DFT results

crystal, symmetry, case, experimental value, theory, remark, result
CaZn2P2, P-3m1, -, -, GGA-PBE, -, lowest zone-center optical phonon frequency (negative if imaginary) 59.79 cm^-1
IrZn2In, Fm-3m, -, -, r²SCAN, -, mass density 11.80 g cm⁻³; energy relative to competing phases 278 meV atom⁻¹; cohesive energy 3.11 eV/atom; DOS at the Fermi level 0.34 per eV per atom
NaCaP, Pnma, -, -, GGA-PBEsol, -, mass density 2.33 g cm⁻³
NaCu2S2, P4_2/m, -, -, r2SCAN+rVV10, -, formation energy per atom -0.5 eV/atom
Au2S (gold(I) sulfide), Pn-3m, "under biaxial strain of +2% in the (001) plane, other dimensions fixed", -, r²SCAN, -, E_strain 9.100 meV atom⁻¹; mean biaxial stress (tension positive) 2.901 GPa
BaSr4O5, I4/mmm, -, -, "r2SCAN+rVV10 with independent particles and HSE06's gap, where absorption reaches 1 per μm", 0.62 eV above the gap, optical absorption edge taken at α = 1 μm⁻¹ 4.23 eV
CsCd3ScTe5, R3m, -, -, r²SCAN, -, net spin moment 0.0 μ_B/atom
W3Nb2, R-3m, -, -, SevenNet-l3i5 (machine-learned potential), without LO-TO splitting, top zone-centre optical mode 205 cm^-1
Ca2CdAs2, Cmc2_1, -, -, HSEsol, -, formation energy per atom -1.1 eV/atom
La4NiMn3O12, C2/m, -, -, r2SCAN+rVV10, -, mean atomic volume 12 A^3/atom
AcAl2Si2, P-3m1, -, -, r²SCAN, -, mass density 4.87 g cm⁻³; cohesive energy 4.41 eV/atom; DOS at the Fermi level 0.344 per eV per atom
YbNiB4, Pbam, -, "volume = 9.40 Å³/atom (295 K, diffraction)", r²SCAN, -, mean atomic volume 9 A^3/atom